Arsenic
Electron affinity: 0.80 eV

Selenium
Electron affinity: 2.02 eV